* Sc$_{2}$MgAu$_{2}$Zn$_{2}$Al (space group P-4m2, no. 115): DFT-r2SCAN bulk modulus 101 GPa
* KSnSb (space group P63mc): DFT-r2SCAN volume 36.8 Å³/atom; vs lab value: volume 35.89 Å³/atom (diffraction)
* Ca$_{5}$Zn$_{6}$ (space group Cmmm, no. 65): DFT-r2SCAN (remark: metallic, and in good metals electrons carry most of the heat) bulk over shear modulus 2.45, longitudinal sound speed 3.96 km/s, transverse sound speed 2.03 km/s, mean sound speed 2.28 km/s, Debye temperature 232 K, minimum lattice thermal conductivity 0.52 W/(m K)
* rhombohedral LaAlO3 (space group R-3c), Mg on Al's site, in the growth that favours it most: r2SCAN with HSE06 band edges (remark: further charges may be stable) formation energy with Fermi level at valence band top (charge -1) 2.15 eV
* Nb$_{3}$As$_{2}$ (space group P4/m, no. 83): DFT-r2SCAN nearest neighbours (Nb–As) 2.55 Å, nearest neighbours (Nb–Nb) 2.87 Å
* Sr$_{8}$Ag$_{2}$In (space group C2/m, no. 12): DFT-r2SCAN plasma frequency 2.05 eV, rms Fermi velocity 3.15 ×10⁵ m/s, resistivity times mean free path 39.4 ×10⁻¹⁶ Ω m², lowest plasma frequency 1.76 eV, highest plasma frequency 2.22 eV, resistivity times mean free path along best axis 35.3 ×10⁻¹⁶ Ω m²
* KNiFe$_{2}$Br$_{8}$ (space group P1, no. 1): r2SCAN+U+rVV10 magnetisation 0.23 T
* Ba4FeRuO8 (space group Cmmm): DFT-HSE06 sizes of the largest moments within atomic spheres (Fe) 3.98 μB, sizes of the largest moments within atomic spheres (Ru) 1.63 μB, sizes of the largest moments within atomic spheres (O) 0.18 μB
* TaB$_{2}$(10-11)/AgGaS$_{2}$(101): r2SCAN+rVV10 with HSE06 band edges (remark: this method failed a lab check: a barrier's change between two metals on one substrate) electron barrier 0.43 eV, hole barrier 1.84 eV
* Sn$_{2}$Ge$_{3}$S$_{2}$Se$_{3}$ (space group R3m, no. 160), at 2 GPa: DFT-r2SCAN lattice constant a 3.938 Å, lattice constant c 51.42 Å, density 5.455 g/cm³, mean distance to the nearest neighbour 2.670 Å, shortest distance from S to its first shell of neighbours 2.572 Å, longest distance from S to its first shell of neighbours 2.947 Å
* Ba$_{6}$In$_{2}$O (space group P2$_{1}$/c, no. 14): DFT-r2SCAN field gradient Vzz (In) -2.77 ×10²¹ V/m², field gradient's asymmetry (In) 0.59, quadrupole coupling size (In) 51.7 MHz, highest NQR line (In) 8.37 MHz, field gradient Vzz (O) -0.22 ×10²¹ V/m², field gradient's asymmetry (O) 0.91
* Ta$_{2}$S$_{5}$ (space group Pm, no. 6): r2SCAN+rVV10 net magnetic moment 0.00 μB/atom
* LiTaO2 (space group P63/mmc), holes: HSE06+SOC Seebeck coefficient at 900 K (doping 1e+18 per cm³) 603 μV/K, Seebeck coefficient at 900 K (doping 1e+19 per cm³) 406 μV/K, Seebeck coefficient at 900 K (doping 1e+20 per cm³) 218 μV/K, Seebeck coefficient at 900 K (doping 1e+21 per cm³) 102 μV/K
* α-dilithium oxide: BEEF-vdW elastic constant C33 204 GPa, elastic constant C44 59.0 GPa, elastic constant C66 59.0 GPa; vs lab value: C44 67 GPa
* La$_{2}$Ni$_{3}$ZnSi$_{4}$ (space group P-4m2, no. 115): DFT-r2SCAN plasma frequency 4.36 eV, rms Fermi velocity 5.58 ×10⁵ m/s, resistivity times mean free path 14.9 ×10⁻¹⁶ Ω m², lowest plasma frequency 2.64 eV, highest plasma frequency 5.01 eV, resistivity times mean free path along best axis 11.4 ×10⁻¹⁶ Ω m²
* InAl$_{3}$P$_{4}$ (space group Amm2, no. 38), at 1.5 GPa: DFT-r2SCAN (remark: without LO-TO splitting) highest zone-center phonon frequency 446 cm-1
* Cs$_{3}$Ba$_{2}$PuO$_{6}$ (space group C2/m, no. 12): DFT-HSE06 calculated band gap 3.08 eV
* K3IF8 (space group I4/mmm): DFT-r2SCAN mean electron effective mass 4.10 m_e
* RbNa$_{2}$Sn$_{2}$Br$_{7}$ (space group Imm2, no. 44): r2SCAN+rVV10 electron density of states mass 0.77 m_e, effective density of conduction states at 300 K 1.7e+19 per cm³, distance to the next conduction band 0.05 eV, hole mass 0.20 m_e, hole density of states mass 0.61 m_e, effective density of valence states at 300 K 1.2e+19 per cm³
* Y$_{5}$Ge$_{4}$ (space group Cmce, no. 64), (100) surface plane, top layer Ge, then 2 Y: DFT-r2SCAN outer atoms move out from slab middle (Ge) -0.09 Å
* Sc2TaN3 (space group Pnma): DFT-r2SCAN states at the Fermi level 0.25 per eV per atom
* Pb₂AcNaS₄ (space group I4/mmm), (100) surface, thickness t = 8.9 Å: DFT-HSE06 calculated smallest direct gap 1.766 eV
* non-crystalline Si$_{0.88}$Mg$_{0.12}$O$_{0.664}$N$_{0.811}$: r2SCAN+rVV10 (remark: a learned potential made the glass) density 2.822 g/cm³, Young's modulus 167 GPa, mean coordination of the cations 4.08, mean bond length 1.756 Å, formation energy -1.85 eV/atom
* K3Cu2FeF9 (space group P-3m1): r2SCAN+U calculated band gap 0.00 eV